Within r2SCAN, hexagonal intermetallic Ti₃NiRh₂Ga₃ (space group P-62m) is found to have an unscreened Drude plasma frequency ħω_p of 1.50 eV, a minimum unscreened plasma energy over polarizations of 0.81 eV, a lowest plasmon excitation energy of 14.06 eV, a solar-weighted absorptance of an optically thick sample of 42 %, a daylight transmittance of a 10 nm film of 17 % and a width of the hyperbolic region of 0.00 eV.
monoclinic cadmium zinc tin nitride (CdZnSn₂N₄) (space group Pc) was studied in QSGW with the vertex, where its quasiparticle band gap from QSGW including vertex corrections equals 1.56 eV and its vertex-corrected QSGW direct band gap equals 1.56 eV.
Within DD-r2SCANH, tetradymite-type Bi2Te2Se (space group R-3m) (-0.75% uniaxial strain along [1-100]) is found to have a calculated smallest direct gap of 0.678 eV. Measurements on unstrained Bi2Te2Se (kawazulite, rhombohedral tetradymite-type, R-3m) find a band gap of 0.3 eV (single crystal, 295 K, infrared reflectance with Kramers-Kronig analysis).
orthorhombic cadmium beryllium oxide (Cd₃BeO₄) (space group Pmn2₁) was studied in r2SCAN (remark: signs depend on the cell's orientation), where its optical-phonon contribution to the Pockels tensor element r33 equals 0.12 pm/V, its optical-phonon contribution to the Pockels tensor element r13 equals 0.68 pm/V, its optical-phonon contribution to the Pockels tensor element r51 equals 0.29 pm/V, its optical-phonon contribution to the Pockels tensor element r42 equals 0.60 pm/V and its optical-phonon contribution to the Pockels tensor element r23 equals 0.40 pm/V.